DFT results

We ran r²SCAN on orthorhombic BaIr₂Ga₂ intermetallic in Fddd and found that its bulk modulus is 94 GPa.
When triclinic BaCo₄InO₇ (barium cobalt indium oxide) in P1 is calculated with r2SCAN+U, the bulk modulus is 131 GPa.
We ran MACE-MPA-0 (machine-learned potential) on tetragonal Cu₂AuGaS₄ (copper gold gallium sulfide) in I4̄2m and found that its bulk modulus is 74 GPa.
We ran r²SCAN on gamma′-Ni₃Al and found that its bulk modulus is 203 GPa. Measurements on it find a bulk modulus of 174.3 GPa (γ').
When tetragonal RhPdAs (rhodium palladium arsenide) in P4/nmm is calculated with r²SCAN, the bulk modulus is 166 GPa.
We ran r2SCAN+rVV10 on triclinic C₄H₁₃NO₆P₂Zn in P1̄ and found that its bulk modulus is 24 GPa.
When tetragonal ordered Mg₀.₄Zn₀.₆S₀.₈Se₀.₂ in I4̄m2 is calculated with PET-MAD-S 1.6 (machine-learned potential), the bulk modulus is 65 GPa.
When triclinic C₁₇H₂₃NO₄ in P1 is calculated with r2SCAN+rVV10, the bulk modulus is 15 GPa.
We ran r²SCAN on monoclinic NiP₂ and found that its bulk modulus is 120 GPa.
We ran r²SCAN on NbO-type MoN and found that its bulk modulus is 333 GPa. In experiments on MoN (hexagonal delta, P63mc), the bulk modulus is 335 GPa (powder, synchrotron XRD in diamond-anvil cell).
We ran r²SCAN on tetragonal Y₂Ni₄AgGe₃ (yttrium nickel silver germanide) in P4̄m2 and found that its bulk modulus is 131 GPa.
We ran HISS on trigonal LaNiO₆Br in P312 (remark: not the ground state) and found that its bulk modulus is 150 GPa.
We ran r2SCAN0, Reuss's bound, as under hydrostatic pressure on orthorhombic EuMnO₃ (europium manganese oxide) in Pnma and found that its bulk modulus is 166 GPa. Measurements on it find a bulk modulus of 170 GPa (orthorhombic perovskite, 300 K, synchrotron powder XRD in diamond anvil cell).
We ran PET-OMat-S (machine-learned potential) on cubic CoRh₇ intermetallic in Fm3̄m (remark: not the ground state) and found that its bulk modulus is 223 GPa.
We ran r²SCAN on Sc8IrZn2 in C2/m and found that its bulk modulus is 75 GPa.
We ran r²SCAN on CsCl-type ThSb and found that its bulk modulus is 82 GPa. In experiments on it, the bulk modulus is 99 GPa (8-coordinate, high-pressure phase).